{"compound": "monoclinic neodymium(III) oxide", "method": "the Hubbard-I limit (on PBEsol, with multiplets scaled to measurement)", "valence of the f ion in the Hubbard-I limit": 3, "Hubbard-I charge-transfer energy ΔCT (filled bands → f shell) [eV]": 5.4}
{"compound": "IrRhEu", "space_group": "No. 74", "method": "the Hubbard-I limit (on PBEsol, with multiplets scaled to measurement)", "valence of the f ion in the Hubbard-I limit": 3, "Hubbard-I charge-transfer energy ΔCT (filled bands → f shell) [eV]": 0.3}